DFT results

## TlCaF$_3$ (Pnma, no. 62)
DD-r²SCANH with spin-orbit coupling results
minimum direct energy gap less the fundamental gap with the dielectric-dependent hybrid DD-r²SCANH: 0.00 eV

## NaAu (Fd-3m)
PBE results
E$_f$: -0.29 eV/atom

## ZrHfN$_2$ (R-3m, no. 166)
PET-OMAD-S (machine-learned potential) results
remark: without LO-TO splitting
ω$_{max}$(Γ): 559 cm^-1

## 3C-SiC (F-43m), at 5 GPa
PET-MAD-S 1.6 (machine-learned potential) results
remark: without LO-TO splitting
ω$_{max}$(Γ): 776 cm^-1
expt.: SiC (3C (zinc blende), F-43m) at ambient pressure: highest zone-centre phonon 797.5 cm⁻¹ (292 K, FTIR reflectance)

## SrPtCd (Pnma), (001) surface
PBE results
workfunction: 2.64 eV

## Bi$_2$SCl (R-3m, no. 166)
r²SCAN+rVV10 results
V/N: 30.5 Å³/atom

## delta-HAlO$_2$ (Pmn2$_1$, no. 31), +3% biaxial strain in (001), no Poisson relaxation
r²SCAN+rVV10 results
electron effective mass: 0.38 mₑ

## Lu$_4$Nb$_2$O$_{11}$ (R32, no. 155)
HSE06 results
calculated band gap: 5.59 eV

## KMgP (P4/nmm, no. 129)
HSE06 results
calculated smallest direct band-gap energy E$_g$,dir: 2.54 eV
mass per unit volume: 2.09 g/cm3
formation energy ΔE$_{cp}$ relative to the most competing phases: -164 meV per atom

## EuBeSiO4 (Cc)
PBE results
E$_f$: -2.88 eV/atom

## InP containing 1×10¹⁶ mercury atoms/cm³ at a strain of +0.6%
VASP (r²SCAN) results
remark: the next with an even envelope
level spacing ΔE (ground to next level): 29.1 meV

## Cu$_2$SiO$_3$ (Cmc2$_1$, no. 36)
PBEsol results
mean long-wavelength refractive index: 2.186

## Bi$_2$PoS$_2$ (P2$_1$/c, no. 14)
HSE06 results
calculated smallest direct band-gap energy E$_g$,dir: 1.24 eV

## C5H8N2BrCl (Cmcm)
r²SCAN+D4 results
net magnetic moment μ: 0.00 μB per atom

## CdHgB₄O₈ (P-4)
HSE06 results
calculated band gap: 4.09 eV

## KCuTe (P6$_3$/mmc, no. 194)
HSE06 results
calculated smallest direct band-gap energy E$_g$,dir: 1.65 eV